Simulation summary

r2SCAN gives AgTiVO5 (space group Cc) an E_f of -2.39 eV/atom. N12-SX gives Y substituting for Ca in RbCaH3 (space group Pm-3m) (12.5% Y) (remark: doubtful) a net magnetic moment of the simulation cell (spin only) of 0.250 Bohr magnetons and a largest single-site spin moment (m_max) of 0.072 Bohr magnetons. r2SCAN gives orthorhombic Ag4SeF2 (space group No. 43) a ⟨V_Bader⟩(Ag) of 19.1 Å3, a ⟨V_Bader⟩(Se) of 22.7 Å3 and a ⟨V_Bader⟩(F) of 13.0 Å3. Experimentally, GaS (P63/mmc) has a bulk modulus of 37 GPa. PET-OMAD-S+D3(BJ) (machine-learned potential) gives trigonal gallium(II) sulfide (space group No. 164) a K_0 of 41 GPa. HSE06 gives tetragonal BaSrW2O8 (space group No. 119) a calculated minimum direct band gap of 6.15 eV, a bandgap calculated with spin–orbit coupling (SOC) of 6.11 eV and a calculated direct gap E_g,dir with spin-orbit coupling included of 6.14 eV. In experiments on Sr (Fm-3m), the volume is 56.32 Å³/atom (diffraction). PET-OMat-S (machine-learned potential) gives body-centered cubic strontium an average volume per atom of 53.8 Å^3/atom. r2SCAN gives tetragonal LiCu2VSe4 (space group No. 111) a CBM effective mass of 3.10 m₀. PBE+U gives tetragonal EuTi4Fe8 (space group No. 139) an E_f of -0.10 eV/atom. WC predicts that fluorite-type nickel disilicide (-1.5% biaxial strain parallel to (001)) (remark: without LO-TO splitting) has a highest-frequency Γ mode without LO–TO splitting of 351 cm^-1. r2SCAN+U shifted to the HSE06 gap gives monoclinic Tl2WF6 (space group No. 14) a calculated E_onset − E_g of 1.13 eV, a threshold energy for direct absorption of 10 per micrometer of 5.46 eV, a direct optical absorption coefficient α at λ = 589 nm of 0.00 per μm and an ideal solar conversion efficiency of a 0.5 micron thick PV cell without phonon-assisted absorption of 2.3 %. r2SCAN+rVV10 gives trigonal CaLaAu2As2 (space group No. 164) an E_f of -1.04 eV/atom. MS-B86bl gives tetragonal HgZnTe2 (110) (space group No. 122) (slab thickness = 11.1 Å) a surface IP of 4.95 eV. r2SCAN predicts that monoclinic Mg5In5Sn2 (space group No. 12) has an imaginary part of the interband dielectric function at 3 eV of 7.2 and an imaginary part of the interband dielectric function at 5 eV of 1.3. WC predicts that tetragonal Fe7Co5Ni2 (space group No. 123) has an E_f of -0.02 eV/atom. r2SCAN predicts that monoclinic SrBiF7 (space group No. 11) has an rms atomic displacement of strontium per Cartesian direction at 298 K of 0.099 Å, an rms atomic displacement of bismuth per Cartesian direction at 298 K of 0.083 Å and an rms atomic displacement of fluorine per Cartesian direction at 298 K of 0.138 Å. r2SCAN+rVV10 shifted to the HSE06 gap gives orthorhombic TcCl2F2 (space group No. 71) a calculated E_onset − E_g of 0.28 eV, a threshold energy for direct absorption of 10 per micrometer of 3.59 eV, a direct optical absorption coefficient α at λ = 589 nm of 0.00 per μm and an ideal solar conversion efficiency of a 0.5 micron thick PV cell without phonon-assisted absorption of 6.6 %. r2SCAN+rVV10 gives monoclinic Cs5RbCl6 (space group No. 12) an electric field gradient V_zz at Rb of 0.21 ×10²¹ V/m², an EFG asymmetry parameter η at the Rb site of 0.68, a Rb quadrupolar coupling constant C_Q (absolute value) of 0.672 MHz and a highest-frequency Rb NQR line of 0.361 MHz. r2SCAN predicts that orthorhombic InCrZrS3 (space group No. 63) has an elastic constant C11 of 89.1 GPa, an elastic constant C12 of 19.7 GPa, an elastic constant C13 of 16.8 GPa, an elastic constant C22 of 50.9 GPa, an elastic constant C23 of 20.0 GPa and an elastic constant C33 of 175 GPa. PET-OMat-S (machine-learned potential) gives orthorhombic Ru3NiAl6 (space group No. 38) (remark: without LO-TO splitting) a highest-frequency Γ mode without LO–TO splitting of 403 cm^-1. r2SCAN+U, with HSE06's ε∞ predicts that triclinic NbV2O6 (space group No. 1) has a static k value of 17.8. r2SCAN gives ScBeCCl (space group P63mc) a net magnetization of 0.00 μB per atom. PBEsol predicts that rhombohedral CdSc2O (space group No. 160) (using the MgSc2O cell parameters) has an electrical resistivity at 300 K of 56.2 μΩ cm. rev-vdW-DF2 predicts that monoclinic bismuth selenobromide (space group No. 11) has an average volume per atom of 31.9 Å^3/atom. r2SCAN+U gives orthorhombic manganese sulfate (110) (space group No. 63) (outermost layer half a layer of Mn, subsurface O) a surface energy γ of 0.75 J/m². r2SCAN+rVV10 predicts that tetragonal Cu2ZnGeTe4 (space group No. 121) has a K_0 of 57 GPa. EV93 predicts that triclinic C18H16N2O4 (space group No. 2) (3 GPa) has a hole effective mass (harmonic mean over directions) of 5.732 m₀. r2SCAN+rVV10 predicts that Tl2MgSnS4 (space group I-42m) has an electric field gradient V_zz at Sn of -4.92 ×10²¹ V/m², an EFG asymmetry parameter η at the Sn site of 0.00, an electric field gradient V_zz at S of 12.3 ×10²¹ V/m², an EFG asymmetry parameter η at the S site of 0.02, a S quadrupolar coupling constant C_Q (absolute value) of 20.6 MHz and a highest-frequency S NQR line of 10.3 MHz. PBEsol gives orthorhombic SrCaHgP2 (space group No. 36) (remark: without LO-TO splitting) a highest-frequency Γ mode without LO–TO splitting of 281 cm^-1. r2SCAN+rVV10 gives the 121Sb Mössbauer spectrum of Sr2BiSbS5 (space group Cmc21) an isomeric shift of Sb referred to InSb of -7.48 mm/s, a quadrupole coupling eQV_zz at the Sb site of 2.93 mm/s, an electric field gradient V_zz at Sb of -6.69 ×10²¹ V/m² and an EFG asymmetry parameter η at the Sb site of 0.85. PBEsol gives cubic GdPd3B (space group No. 221) (remark: doubtful) an electronic DOS in a window of about ±0.2 eV centered on the Fermi energy of 0.702 states/eV per atom. HISS gives orthorhombic barium cobaltite (100) (space group No. 63) (slab thickness = 8.5 Å) a largest single-site spin moment (m_max) of 2.248 Bohr magnetons. r2SCAN gives hexagonal bismuth tellurochloride (space group No. 186) a refractive index for light polarized perpendicular to the c axis of 3.128 and a n_c of 2.317.